{"formula": "C19H15O2P", "sg": "P-1", "xc": "r2SCAN+rVV10", "volume [A^3/atom]": 9.8}
{"formula": "Ge/Si0.75Ge0.15625Sn0.09375 heterojunction grown on Ge(001)", "xc": "HSE06 + SOC", "Ev(Ge) - Ev(Si0.75Ge0.15625Sn0.09375) [eV]": 0.348, "calculated bandgap of Ge [eV]": 0.716}
{"formula": "HfZr2Rh5", "sg": "Pbam", "xc": "DFT (r2SCAN)", "volume [A^3/atom]": 16.3}
{"formula": "AgGaTe2 (silver gallium ditelluride)", "sg": "R3m", "observed": "AgGaTe2 (I-42d): Debye temperature 182 K (calorimetric, low-temperature heat capacity)", "xc": "r2SCAN+rVV10", "⟨ωph⟩ [cm^-1]": 110, "Debye temperature ΘD based on the mean phonon frequency ⟨ω⟩ [K]": 210, "width of the largest phonon bandgap [cm^-1]": 49, "energy of zero-point lattice vibrations [meV atom⁻¹]": 20.4, "specific heat at constant volume at 298 K [J/g·K]": 0.224}
{"formula": "Ca2LaNbO6", "sg": "R3", "case": "La on the Nb site (La_Nb)", "xc": "r2SCAN with HSE06 band edges", "remark": "further charges may be stable", "no. of unpaired e⁻ (charge -1)": 1, "no. of unpaired e⁻ (charge -2)": 0.00}
{"formula": "LiIr2Si", "sg": "Fm-3m", "xc": "LDA (VWN)", "density of states N(E) averaged over approximately EF ± 0.4 eV [states/eV per atom]": 0.316}
{"formula": "SnS2 (tin(IV) sulfide)", "sg": "R-3m", "case": "(0001)-oriented surface, top layer S, then Sn, from the bulk band edges", "observed": "SnS2 (P-3m1): surface electron affinity 4.16 eV (single crystal, 300 K, slight surface contamination, possible band bending, XPS and IPES)", "xc": "hybrid DFT (HSE06)", "CBM depth below vacuum [eV]": 5.05}
{"formula": "TlScSnCl6", "sg": "P312", "xc": "r2SCAN+rVV10", "average Bader charge of Tl [e]": 0.79, "average Bader charge of Sc [e]": 2.01, "average Bader charge of Sn [e]": 1.37, "average Bader charge of Cl [e]": -0.70}
{"formula": "amorphous Si19.1La7.7Ta6.7O66.5", "xc": "a learned potential", "mass density [g/cm³]": 4.272, "atomic density [atoms/nm³]": 66.241, "mean coordination number (CN) of cations": 4.995}
{"formula": "Ac2FeIrO8", "sg": "P-1", "xc": "hybrid DFT (HSE06)", "calculated direct band gap [eV]": 1.40}
{"formula": "Rb2CaSnBr6", "sg": "P21/c", "xc": "r2SCAN+rVV10", "Rb 4p orbital occupancy per atom": 6.0, "mean energy of the filled rubidium 4p states measured from the valence band edge [eV]": -9.83, "Sn 5s orbital occupancy per atom": 2.0, "mean energy of the filled tin 5s states measured from the valence band edge [eV]": -4.68, "Sn 5p orbital occupancy per atom": 1.4, "Br 4p orbital occupancy per atom": 5.6}
{"formula": "Li20Al4H7F25", "sg": "R3", "xc": "DFT (r2SCAN)", "volume [A^3/atom]": 9.4}
{"formula": "XeNO3F (xenon(II) fluoride nitrate)", "sg": "P2_1/c", "xc": "r2SCAN+rVV10", "electric field gradient Vzz at Xe [×10²¹ V/m²]": 228, "ηQ(Xe)": 0.02, "magnitude of the Xe quadrupole coupling constant [MHz]": 628, "highest Xe NQR frequency [MHz]": 314, "electric field gradient Vzz at N [×10²¹ V/m²]": 1.78, "ηQ(N)": 0.08}
{"formula": "BaSrSiS4", "sg": "P21/m", "case": "(010) surface, ending in half a plane of S over BaSrSiS2", "xc": "r2SCAN+rVV10", "occupied surface-state energy referenced to the valence band top [eV]": 0.18, "mean of the two principal surface stresses (tension positive) [N/m]": 0.1}
{"formula": "Cd2OTe", "sg": "I-42d", "case": "CB electrons", "xc": "r2SCAN + SOC", "remark": "The undoped crystal's own electrons and holes change the coefficient by 10 μV/K or more up to 10¹⁸ per cm³ at 300 K, up to 10¹⁹ at 600 K and up to 10¹⁹ at 900 K, and the second set's often at heavier doping and lower temperature too. Those values hang on the gap, and on giving electrons and holes the same relaxation time. r2SCAN usually makes a gap too narrow. HSE06 gives these bands a gap of 0.41 eV", "900 K Seebeck coefficient when doped to 1e+18 carriers per cubic centimeter [μV K⁻¹]": -70, "900 K Seebeck coefficient when doped to 1e+19 carriers per cubic centimeter [μV K⁻¹]": -76}
{"formula": "ordered GeS0.75Se0.75Te0.5", "sg": "P3m1", "xc": "r2SCAN+rVV10", "formation energy from the elements [eV atom⁻¹]": -0.13}
{"formula": "CaLa3Fe", "sg": "Pm-3m", "xc": "DFT (r2SCAN)", "reflectance at a wavelength of 450 nm [%]": 55, "reflectance at a wavelength of 550 nm [%]": 59, "reflectance at a wavelength of 633 nm [%]": 59, "reflectance at a wavelength of 650 nm [%]": 58}
{"formula": "AsTeSe3", "sg": "P2_1/m", "xc": "r2SCAN + SOC", "remark": "The undoped crystal's own electrons and holes change the coefficient by 10 μV/K or more up to 10²¹ per cm³ at 300 K, up to 10²¹ at 600 K and up to 10²¹ at 900 K, and the second set's often at heavier doping and lower temperature too. Those values, of which some even have their sign reversed, hang on the overlap, and on giving electrons and holes the same relaxation time. r2SCAN can close a real gap. HSE06 gives these bands no gap", "intrinsic Seebeck coefficient at room temperature [μV K⁻¹]": 1, "intrinsic Seebeck coefficient at 600 K [μV K⁻¹]": 1, "intrinsic Seebeck coefficient at 900 K [μV K⁻¹]": 2}
{"formula": "CaAu6Zn2", "sg": "P6/mmm", "xc": "DFT (r2SCAN)", "small-sphere absorption in water over the 400–700 nm range [μm²/μm³]": 25, "small-sphere absorption in water over the 700–1350 nm range [μm²/μm³]": 5.1}
{"formula": "amorphous germanium-silicon-selenium-sulfur (16 at.% Ge, 24 at.% Si, 16 at.% Se and 44 at.% S)", "xc": "r2SCAN+rVV10", "remark": "a learned potential made the glass; this method failed its lab check; its conductivities tend to be low", "Allen–Feldman κ at 100 K [W/mK]": 0.159, "Allen–Feldman κ at 150 K [W/mK]": 0.177, "Allen–Feldman κ at 200 K [W/mK]": 0.187, "Allen–Feldman κ at 250 K [W/mK]": 0.194, "Allen–Feldman κ at 400 K [W/mK]": 0.203, "Allen–Feldman κ at 500 K [W/mK]": 0.205}
{"formula": "ZnFeF5", "sg": "P-1", "xc": "r2SCAN+U", "average Bader charge of Zn [e]": 1.56, "average Bader charge of Fe [e]": 2.17, "average Bader charge of F [e]": -0.75}
{"formula": "CsLiUSe3", "sg": "Cmcm", "xc": "hybrid DFT (HSE06)", "calculated E_gap [eV]": 2.56}
{"formula": "V2O5 (vanadia)", "sg": "Pnma", "xc": "r2SCAN+rVV10", "highest phonon frequency ω_max [cm^-1]": 1111, "highest zone-centre LO frequency [cm^-1]": 1111, "⟨ωph⟩ [cm^-1]": 427, "Debye temperature ΘD based on the mean phonon frequency ⟨ω⟩ [K]": 820, "width of the largest phonon bandgap [cm^-1]": 159, "energy of zero-point lattice vibrations [meV atom⁻¹]": 79.5}
{"formula": "AcNiRuO6", "sg": "P312", "xc": "hybrid DFT (HSE06)", "maximum absolute site-projected moment within Ru spheres [μB]": 1.61, "maximum absolute site-projected moment within O spheres [μB]": 0.13}
{"formula": "CsCl-type TiCo", "observed": "a = 2.994 Å (bcc, 298 K)", "xc": "RPBE", "a [angstrom]": 3.013}
{"formula": "Rh(100) [Fm-3m] on top of AgTcO4(001) [I4_1/a]", "xc": "r2SCAN+rVV10", "shortest nearest-neighbour distance across the interface [angstrom]": 2.00, "interface dipole potential step ΔV [eV]": -0.44}
{"formula": "Y2NiSb", "sg": "Amm2", "xc": "DFT (r2SCAN)", "Y 4d orbital occupancy per atom": 2.1, "occupied Y 4d band centre relative to EF [eV]": -2.11, "Ni 3d orbital occupancy per atom": 8.9, "occupied Ni 3d band centre relative to EF [eV]": -1.67, "Sb 5s orbital occupancy per atom": 1.5, "occupied Sb 5s band centre relative to EF [eV]": -10.12}
{"formula": "KBaScWO6", "sg": "F-43m", "case": "(210)-oriented surface", "xc": "DFT (r2SCAN)", "surface energy per unit area [J/m²]": 1.25}
{"formula": "4H-carborundum", "sg": "P6_3mc", "case": "B at the C position neighboring O at an interstitial site (B_C–O_i)", "xc": "DFT (r2SCAN)", "metastable (+/0) donor level above the valence band [eV]": 1.40, "metastable acceptor ionization energy (0/−) [eV]": 1.45}
{"formula": "ordered Cs1.5Rb0.5AuP", "sg": "Pm", "xc": "r2SCAN+rVV10", "11 component of the elastic stiffness tensor in Voigt notation [GPa]": 34.3, "12 component of the elastic stiffness tensor in Voigt notation [GPa]": 12.6, "13 component of the elastic stiffness tensor in Voigt notation [GPa]": 26.1, "22 component of the elastic stiffness tensor in Voigt notation [GPa]": 28.9, "23 component of the elastic stiffness tensor in Voigt notation [GPa]": 17.1, "33 component of the elastic stiffness tensor in Voigt notation [GPa]": 35.4}
{"formula": "Ba2Pd3Sn4Ge", "sg": "P-4m2", "xc": "DFT (r2SCAN)", "real relative permittivity (n² − k²) at 633 nm": -7.8, "ε″(633 nm)": 12}
{"formula": "Zr2Sn", "sg": "P63/mmc", "xc": "DFT (PBEsol)", "remark": "doubtful", "ρ(300 K) [μΩ·cm]": 39.9}